* bixbyite yttrium sesquioxide, C_i diffusion, doubly negative: RPA+ on r²SCAN's orbitals (remark: this method missed its lab check) migration barrier (along [0 1 0]) 1.38 eV
* elemental nitrogen (space group C2/c, monoclinic), at 4 GPa: HSE06+D3(BJ) calculated smallest direct gap 9.183 eV; vs expt.: N2 (Pa-3): optical gap = 8.5 eV (film, 6 K, VUV absorption)
* BiCoO6Te (space group P-31c, trigonal): r²SCAN+U shifted to the HSE06 gap refractive index at 589 nm (across c) 2.35, refractive index at 589 nm (along c) 2.31
* boron monoselenide (space group R3m, rhombohedral): r²SCAN+rVV10 barrier to sliding 1.00 meV/Å², barrier to sliding, at the harder gap if there are two 1.00 meV/Å²
* BBaF6In (space group P1, triclinic): r²SCAN+rVV10 vibrational free energy (50 K) 59 meV/atom, vibrational free energy (100 K) 54 meV/atom, vibrational free energy (200 K) 36 meV/atom, vibrational free energy (298 K) 10 meV/atom, vibrational free energy (600 K) -108 meV/atom, vibrational free energy (1000 K) -320 meV/atom
* MnO6Sr2Ta (space group C2/m, monoclinic): r²SCAN+U mean Bader charge (Sr) 1.63 e, mean Bader charge (Mn) 1.87 e, mean Bader charge (Ta) 2.96 e, mean Bader charge (O) -1.35 e
* Co2Fe (space group C2/c, monoclinic): SevenNet-0 (machine-learned potential) lowest optical phonon at the zone centre (negative if imaginary) 107.6 cm⁻¹
* AsCa3P2 (space group P-62m, hexagonal): r²SCAN+rVV10 energy above hull 10 meV/atom, cohesive energy 4.08 eV/atom, density 2.89 g/cm³
* NaLuMo2O8 (space group I-4): HSE06 calculated band gap 4.5 eV
* trisodium phosphide (space group P6_3cm, hexagonal): HSE06 calculated least direct gap 1.07 eV, calculated band gap with spin-orbit coupling 1.05 eV
* CuTiZn2 (space group F-43m, cubic): r2SCAN colour CIELAB (L*) 71, colour CIELAB (a*) 0.00, colour CIELAB (b*) 6, colour CIELAB (C*) 6
* 6H hexagonal perovskite Ba3O9SrTa2: r2SCAN volume 17 Å³ per atom; vs expt.: volume = 16.35 Å³/atom (diffraction)
* AgMg2Ni (space group P4/mmm, tetragonal): r2SCAN states at the Fermi level per eV per atom of its element (Ni 3d) 0.70, states at the Fermi level per eV per atom of its element (Ag 4d) 0.030
* Mo3V (space group Cmcm, orthorhombic): MACE-MPA-0 (machine-learned potential) lowest optical phonon at the zone centre (negative if imaginary) 145.2 cm⁻¹
* Ga2Se3 (space group C2/m): r²SCAN and r²SCAN+rVV10 static dielectric constant 11
* Ce2Zn17 (space group R-3m, rhombohedral): PBEsol density of states within about 0.4 eV of the Fermi level 1.058 states/eV per atom, spin polarisation near the Fermi level 45.11 %, largest spin moment on one atom 0.589 μB